compound & symmetry & system & method & result & lab value \\
\hline
antifluorite Rb2S & Fm-3m & at 2 GPa & DFT (r2SCAN) & cell volume per atom 35.7 Å^3/atom & Rb2S (Fm-3m) at ambient pressure: volume = 37.31 Å³/atom (diffraction) \\
Cs3Ta(O2)4 & I-42m & - & DFT (r2SCAN) & cell volume per atom 19.1 Å^3/atom & - \\
Al2ReN4 & Fd-3m & - & DFT (r2SCAN) & maximum local moment m$_{max}$ 0.43 μ_B; μ_0M_s 0.17 T; Fermi-level spin polarization magnitude 100 %; ferromagnetic stabilization energy relative to the lowest competing magnetic order 29.9 meV per magnetic atom & - \\
α-Ca & - & [001]–[110] shear strain: +4.5% & vdW-DF & density of electronic states g(E) within roughly 0.2 eV on either side of the Fermi level 1.170 states/eV per atom; direction-averaged ω$_p$ 4.280 eV; mean ρ$_0$ × λ over crystal directions 13.39 10⁻¹⁶ Ω m²; E(ε) − E(0) 4.670 meV/atom; tangential stress 0.827 GPa & - \\
TiBiLaScO$_6$ & R3 & - & CHGNet 0.3.0 (machine-learned potential) & Hill shear modulus 33.60 GPa; modulus of elasticity (Hill average) 89.82 GPa; elastic stiffness c11 170.6 GPa; elastic stiffness c12 100.4 GPa; elastic stiffness c13 65.93 GPa; elastic stiffness c33 89.94 GPa & - \\
Mn$_2$CdO$_3$ & Immm & - & r²SCAN+U & maximum local moment m$_{max}$ 4.24 μ_B; μ_0M_s 0.00 T; ferromagnetic stabilization energy relative to the lowest competing magnetic order -33 meV per magnetic atom & - \\
β-AlCo & - & - & RPBE & cell volume per atom 11.8 Å^3/atom & - \\
Ag$_2$AuSb & P$\bar{3}$m1 & - & PET-MAD-S 1.6 (machine-learned potential) & lowest Γ-point phonon frequency excluding acoustic modes (imaginary reported as negative) 17.49 cm^-1 & - \\